Computed values

WO2Cl2 (Imm2, #44) was studied in r2SCAN+D4 with independent particles and HSE06's gap, where its spread of the onset of absorption between polarisations equals 0.60 eV.

KPbF3 (Cmcm, #63) was studied in HSE06 hybrid DFT, where its calculated least direct gap equals 5.21 eV.

Within AM05, CaF2-type PtAl2 (at 3 GPa) (remark: without LO-TO splitting) is found to have a highest zone-center phonon of 316 cm-1.

Experiment gives unstrained ZnS (P63mc) a hole mass of 1.4 m_e (along c, top). Within DFT (PBEsol), 2H-ZnS (-3% biaxial strain in the (11-20) plane, other dimensions held) is found to have a hole mass (harmonic mean over directions) of 0.447 m_e, an energy relative to the unstrained cell of 23.86 meV/atom and a mean in-plane stress, positive in tension of -6.351 GPa.

Rb2SmScSe4 (R-3m, #166) was studied in HSE06 hybrid DFT (remark: 4f levels left out), where its calculated band gap equals 2.42 eV.

Rb2AgMoI6 (Fm-3m, #225) was studied in HSE06 hybrid DFT, where its calculated band gap equals 1.81 eV.

Within GFN1-xTB (tight binding), α-Sn (Fd-3m) (+0.5% biaxial strain in the (001) plane) is found to have a lowest optical phonon at the zone centre (negative if imaginary) of 211.8 cm⁻¹.

YSiCl (P-3m1, #164) was studied in r2SCAN+rVV10, where its width of the hyperbolic range of photon energy equals 0.70 eV, its chroma C* equals 11, its lightness L* equals 71, its redness a* equals 8, its yellowness b* equals 7 and its least plasma energy over polarisations equals 0.12 eV.

Ca2PbN2 (I4/mmm, #139) was studied in DFT (PBEsol), where its formation energy equals -0.51 eV/atom.

The (20-21) surface plane of La3CuSnS7 (P63, #173) was studied in r2SCAN meta-GGA, where its surface energy equals 0.74 J/m2.

Within r2SCAN meta-GGA, MnGe5As2 (P3m1) is found to have a density of 5.11 g/cm³, an energy above competing phases of 93 meV/atom, a cohesive energy of 3.58 eV/atom and a states at Fermi level of 0.16 per eV per atom.

rutile-type RhO2 was studied in DFT (PBEsol) (remark: without LO-TO splitting), where its highest zone-center phonon equals 742 cm-1.

Within r2SCAN meta-GGA, ReCoOs (Ama2) (no spin) is found to have a bulk modulus of 374 GPa.

The (11-20) surface plane of AuCu (P-6m2, #187) (5.7 Å film) was studied in r2SCAN meta-GGA, where its work function equals 4.90 eV.

Within DFT (PBE), Ge5B2O9Te4 (P1, #1) is found to have a magnetic moment of 0.00 μB/atom.

Al4TeSe2S (P3m1) was studied in HSE06 hybrid DFT, where its calculated widest gap near the Fermi level equals 1.228 eV and its calculated gap between filled and empty levels equals 1.228 eV.

Within r2SCAN meta-GGA, UAl4 (Imma) is found to have a largest atomic moment of 2.38 μB, a magnetisation of 0.00 T, a size of the spin polarisation at Fermi level of 0.0 % and a lead of parallel spins over the best other order of -89 meV per magnetic atom.

BeZnS2 (R3m, #160) (+0.5% uniaxial strain along [0001]) was studied in DFT (PBEsol) (remark: without LO-TO splitting), where its highest zone-center phonon equals 569 cm-1.

Within r2SCAN+rVV10, LiLu2Sb3 (P63/mmc) is found to have a volume of 26.6 Å³/atom.

Within r2SCAN meta-GGA, Li5OsIrSi3 (R3m) is found to have a formation energy of -0.27 eV/atom.

Within HSE06@PBE, a sheet of AlNbAs2Br2 (-1.6% biaxial strain in its plane) is found to have a calculated band gap of 0.87 eV.

L10 AgPd was studied in DFT-LDA, where its density of states within about 0.4 eV of the Fermi level equals 0.516 states/eV per atom and its energy of mixing from Ag and Pd in the Fm-3m structure equals -26.24 meV/atom.

Within r2SCAN+rVV10, TlBi (Cmcm) is found to have a formation energy of 0.06 eV/atom.

KFePdO4 (P2/m, #10) was studied in r2SCAN meta-GGA, where its density equals 4.43 g/cm³ and its cohesive energy equals 4.23 eV/atom.